Calculated properties

Within PET-OMAD-S (machine-learned potential), Pd<sub>3</sub>Rh [Pm-3m, cubic] is found to have an isotropically averaged linear thermal expansion coefficient (TEC) at room temperature of 10.83 ppm/°C, a macroscopic Grüneisen parameter at room temperature of 2.466, a heat capacity at constant pressure (300 K) of 97.20 J/(mol K) and a S at 298.15 K of 135.48 J/(mol K). Within a learned potential, harmonic, on a structure that the potential relaxed and DFT didn't, ordered Cs<sub>0.5</sub>K<sub>0.5</sub>TaS<sub>3</sub> [P1, triclinic] (element: K) is found to have an upper-to-lower edge frequency ratio of the lowest phonon band gap (machine-learning potential, 1 if no gap) of 1.04, a zero-point energy from a machine-learned potential of 34.1 meV per atom, a MLIP vibrational entropy S<sub>vib</sub> at 298 K of 181.5 J/(mol K), a K-projected average phonon frequency ⟨ω⟩ (ML potential) of 68 1/cm and a single-axis rms vibrational amplitude of potassium at 298 K with a machine learning interatomic potential of 0.227 Å. ordered Al<sub>0.5</sub>Ga<sub>0.5</sub>F<sub>3</sub> [R-3, rhombohedral] was studied in PET-OMAD-S (machine-learned potential), where its isotropically averaged linear thermal expansion coefficient (TEC) at room temperature equals 22.75 ppm/°C, its basal-plane linear expansion coefficient α<sub>⊥</sub> at room temperature equals 35.12 ppm/°C, its linear thermal expansion coefficient parallel to the c axis at room temperature equals -1.984 ppm/°C, its macroscopic Grüneisen parameter at room temperature equals 0.768, its heat capacity at constant pressure (300 K) equals 80.08 J/(mol K) and its S at 298.15 K equals 78.52 J/(mol K). Within PET-OMAD-S (machine-learned potential), hcp Mg is found to have an isotropically averaged linear thermal expansion coefficient (TEC) at room temperature of 26.32 ppm/°C, a macroscopic Grüneisen parameter at room temperature of 1.611, a heat capacity at constant pressure (300 K) of 24.38 J/(mol K) and a S at 298.15 K of 31.40 J/(mol K). Measurements on Mg (P63/mmc) find a linear thermal expansion coefficient of 25.2 10⁻⁶/K (293 K, 99.8% Mg), a Grüneisen parameter of 1.51 (298 K, from measured expansion, compressibility, heat capacity), a heat capacity of 24.89 J/(mol K) (hcp, 298.15 K) and a standard entropy of 32.67 J/(mol K) (298.15 K). Within PET-OMAD-S (machine-learned potential), rhombohedral KNbO<sub>3</sub> is found to have an isotropically averaged linear thermal expansion coefficient (TEC) at room temperature of 4.002 ppm/°C, a macroscopic Grüneisen parameter at room temperature of 0.567, a heat capacity at constant pressure (300 K) of 101.30 J/(mol K) and a S at 298.15 K of 105.95 J/(mol K). Experimentally, KNbO3 (phase not stated) has a linear thermal expansion coefficient of 6 10⁻⁶/K (273 to 473 K, mean linear coefficient). YbMgGe [Pnma, orthorhombic] was studied in r2SCAN, harmonic, at constant volume, where its harmonic heat capacity C<sub>V</sub> at 298 K (r2SCAN) equals 71.1 J/(mol K). NiCu<sub>2</sub>Hg [P4/mmm, tetragonal] was studied in PET-OMAD-S (machine-learned potential), where its lowest q = 0 optical phonon frequency ν<sub>opt</sub> (minus sign if imaginary) equals 105.9 1/cm, its isotropically averaged linear thermal expansion coefficient (TEC) at room temperature equals 15.73 ppm/°C, its macroscopic Grüneisen parameter at room temperature equals 2.315, its heat capacity at constant pressure (300 K) equals 98.60 J/(mol K) and its S at 298.15 K equals 146.76 J/(mol K). Within PBEsol, harmonic, at constant volume, half-Heusler ScAuSn [F-43m, cubic] (element: Au) is found to have a harmonic lattice specific heat at 298 K computed with the PBEsol functional of 71.4 J/(mol K). ordered Na<sub>0.5</sub>Li<sub>0.5</sub>NO<sub>3</sub> [P2<sub>1</sub>/c, monoclinic] (element: Li) was studied in a learned potential, harmonic, at constant volume, on a structure that the potential relaxed and DFT didn't, where its constant-volume heat capacity C<sub>V</sub> at 298 K (MLIP, harmonic approximation) equals 80.0 J/(mol K). Within PET-OMAD-S (machine-learned potential), W [Im-3m, cubic] is found to have an isotropically averaged linear thermal expansion coefficient (TEC) at room temperature of 5.177 ppm/°C, a macroscopic Grüneisen parameter at room temperature of 1.819, a heat capacity at constant pressure (300 K) of 24.00 J/(mol K) and a S at 298.15 K of 33.81 J/(mol K). Experiment gives W (Im-3m) a linear thermal expansion coefficient of 4.5 10⁻⁶/K (α, bcc), a Grüneisen parameter of 1.62 (bcc, 298 K, from expansion, compressibility and heat capacity), a heat capacity of 23.9 J/(mol K) (bcc, 293 K) and a standard entropy of 32.65 J/(mol K) (bcc, 298 K). ordered Cs<sub>0.5</sub>K<sub>0.5</sub>MgF<sub>3</sub> [Fm-3m, cubic] was studied in r2SCAN, quasi-harmonic to first order, at constant pressure, with the electrons' part, if any, where its constant-pressure heat capacity C<sub>p</sub> at room temperature computed with the r2SCAN functional equals 113.5 J/(mol K). Within DFT-PBEsol, ilmenite-type MgSiO<sub>3</sub> is found to have a lowest q = 0 optical phonon frequency ν<sub>opt</sub> (minus sign if imaginary) of 282.5 1/cm, an isotropically averaged linear thermal expansion coefficient (TEC) at room temperature of 6.561 ppm/°C, a basal-plane linear expansion coefficient α<sub>⊥</sub> at room temperature of 5.617 ppm/°C, a linear thermal expansion coefficient parallel to the c axis at room temperature of 8.448 ppm/°C, a macroscopic Grüneisen parameter at room temperature of 1.308 and a heat capacity at constant pressure (300 K) of 80.50 J/(mol K). Measurements on MgSiO3 (R-3) find a linear thermal expansion coefficient of 8.13 10⁻⁶/K (298 to 876 K, X-ray cell volumes), a linear thermal expansion coefficient of 10 10⁻⁶/K (ilmenite, along c, 298 to 876 K) and a heat capacity of 78 J/(mol K) (ilmenite, 300 K). Measurements on MgSiO3 (enstatite, Pbca) find a Grüneisen parameter of 1.23 (300 K). Within r2SCAN, harmonic, at constant volume, Ta<sub>2</sub>ReTc [Fm-3m, cubic] is found to have a harmonic heat capacity C<sub>V</sub> at 298 K (r2SCAN) of 94.0 J/(mol K). Within r2SCAN, quasi-harmonic to first order, at constant pressure, RuOsIr<sub>2</sub> [R-3, rhombohedral] is found to have a constant-pressure heat capacity C<sub>p</sub> at room temperature computed with the r2SCAN functional of 98.4 J/(mol K). CsLaO<sub>2</sub> [P6<sub>3</sub>/mmc, hexagonal] was studied in PBEsol, harmonic, at constant volume, where its harmonic lattice specific heat at 298 K computed with the PBEsol functional equals 91.2 J/(mol K). body-centered cubic Nb was studied in DFT-PBE, where its isotropically averaged linear thermal expansion coefficient (TEC) at room temperature equals 7.501 ppm/°C, its macroscopic Grüneisen parameter at room temperature equals 1.696, its heat capacity at constant pressure (300 K) equals 25.20 J/(mol K) and its S at 298.15 K equals 36.29 J/(mol K). Experiment gives it a linear thermal expansion coefficient of 7 10⁻⁶/K (bcc, 273 to 373 K), a Grüneisen parameter of 1.7, a heat capacity of 24.5 J/(mol K) (298 K) and a standard entropy of 36.4 J/(mol K) (bcc, 298.15 K). Within PBEsol, harmonic, at constant volume, rhombohedral DyOF is found to have a harmonic lattice specific heat at 298 K computed with the PBEsol functional of 62.4 J/(mol K). Th3IrGa2Al3 [P-62m] was studied in PBEsol, harmonic, at constant volume, where its harmonic lattice specific heat at 298 K computed with the PBEsol functional equals 212.4 J/(mol K). Within PET-OMAD-S (machine-learned potential), ordered GaSb<sub>0.25</sub>P<sub>0.75</sub> [P-43m, cubic] is found to have an isotropically averaged linear thermal expansion coefficient (TEC) at room temperature of 5.832 ppm/°C, a macroscopic Grüneisen parameter at room temperature of 0.716, a heat capacity at constant pressure (300 K) of 45.22 J/(mol K) and a S at 298.15 K of 59.76 J/(mol K). ThTcPO [P4/nmm, tetragonal] was studied in PBEsol, quasi-harmonic to first order, at constant pressure, where its molar heat capacity C<sub>p</sub> at room temperature using the PBEsol functional equals 89.6 J/(mol K). Li<sub>3</sub>MoO<sub>4</sub> [P-1, triclinic] was studied in r2SCAN, harmonic, where its first phonon band gap edge ratio from r2SCAN (upper/lower, 1 when there is no gap) equals 1, its zero-point energy (ZPE) calculated with r2SCAN equals 72.8 meV per atom and its r²SCAN-calculated S<sub>vib</sub> at 298 K equals 124.0 J/(mol K). Within PBEsol, harmonic, Ba<sub>2</sub>SrCl<sub>6</sub> [I4/mmm, tetragonal] is found to have a ratio of upper to lower edge frequency of the lowest phonon band gap (PBEsol, 1 if no gap) of 1, a zero-point vibrational energy calculated with PBEsol of 23.2 meV per atom and a S<sub>vib</sub> (298 K, PBEsol) of 360.9 J/(mol K). SrF2 [P-62m] was studied in r2SCAN, harmonic, at constant volume, where its harmonic heat capacity C<sub>V</sub> at 298 K (r2SCAN) equals 67.8 J/(mol K). In the lab, SrF2 (Fm-3m) shows a heat capacity of 68.4 J/(mol K) (274 K). Within PET-OMAD-S (machine-learned potential), In<sub>2</sub>NP [R3m, rhombohedral] is found to have a S at 298.15 K of 113.08 J/(mol K). Na2CuSn14As2 [F-43m] (element: Na) was studied in a learned potential, harmonic, on a structure that the potential relaxed and DFT didn't, where its upper-to-lower edge frequency ratio of the lowest phonon band gap (machine-learning potential, 1 if no gap) equals 1.04, its zero-point energy from a machine-learned potential equals 21.7 meV per atom, its MLIP vibrational entropy S<sub>vib</sub> at 298 K equals 838 J/(mol K), its Na-projected average phonon frequency ⟨ω⟩ (ML potential) equals 69 1/cm and its single-axis rms vibrational amplitude of sodium at 298 K with a machine learning interatomic potential equals 0.282 Å. LiInSi [F-43m] was studied in DFT-PBEsol, where its lowest q = 0 optical phonon frequency ν<sub>opt</sub> (minus sign if imaginary) equals 250.5 1/cm, its isotropically averaged linear thermal expansion coefficient (TEC) at room temperature equals 14.40 ppm/°C, its macroscopic Grüneisen parameter at room temperature equals 1.258, its heat capacity at constant pressure (300 K) equals 68.52 J/(mol K) and its S at 298.15 K equals 85.83 J/(mol K). Within DFT-PBEsol, rock-salt CaS is found to have an isotropically averaged linear thermal expansion coefficient (TEC) at room temperature of 13.49 ppm/°C, a macroscopic Grüneisen parameter at room temperature of 1.463, a heat capacity at constant pressure (300 K) of 46.80 J/(mol K) and a S at 298.15 K of 55.82 J/(mol K). Experiment gives it a linear thermal expansion coefficient of 13.4 10⁻⁶/K (295 to 723.15 K, high-temperature X-ray powder diffraction), a heat capacity of 47.4 J/(mol K) (single crystal, 298 K) and a standard entropy of 13.5 cal/(mol K) (crystalline solid, 298.15 K, low-temperature calorimetry). Within DFT-PBEsol, SrAgTeF [P4/nmm, tetragonal] is found to have a lowest q = 0 optical phonon frequency ν<sub>opt</sub> (minus sign if imaginary) of 55.44 1/cm, an isotropically averaged linear thermal expansion coefficient (TEC) at room temperature of 20.18 ppm/°C, a macroscopic Grüneisen parameter at room temperature of 1.741, a heat capacity at constant pressure (300 K) of 98.88 J/(mol K) and a S at 298.15 K of 163.92 J/(mol K). CaMgGe<sub>2</sub>O<sub>6</sub> [R-3, rhombohedral] was studied in DFT-PBEsol, where its heat capacity at constant pressure (300 K) equals 185.4 J/(mol K), its S at 298.15 K equals 160.8 J/(mol K), its orientationally averaged refractive index in the long-wavelength limit equals 1.808 and its n<sub>e</sub> − n<sub>o</sub> equals -0.120. NbWMo<sub>2</sub> [Fm-3m, cubic] was studied in DFT-PBEsol, where its lowest q = 0 optical phonon frequency ν<sub>opt</sub> (minus sign if imaginary) equals 188.2 1/cm, its isotropically averaged linear thermal expansion coefficient (TEC) at room temperature equals 4.776 ppm/°C, its macroscopic Grüneisen parameter at room temperature equals 1.572, its heat capacity at constant pressure (300 K) equals 94.52 J/(mol K) and its S at 298.15 K equals 116.00 J/(mol K). layered perovskite Sr<sub>2</sub>VO<sub>4</sub> (double counting: following, kelvin: 600) was studied in PBEsol+DMFT at 600 K, where its DMFT magnetic-ion character of the band-edge states (lesser of the two edge values, 0 if there is no gap or a broad band defines it) equals 0.0 % and its electronic heat capacity coefficient by DMFT equals 34.3 mJ/(mol K²). Within r2SCAN, quasi-harmonic to first order, at constant pressure, with the electrons' part, if any, Ni<sub>3</sub>B [Pnma, orthorhombic] is found to have a constant-pressure heat capacity C<sub>p</sub> at room temperature computed with the r2SCAN functional of 87.2 J/(mol K). In the lab, it shows a heat capacity of 89.6 J/(mol K) (298 K).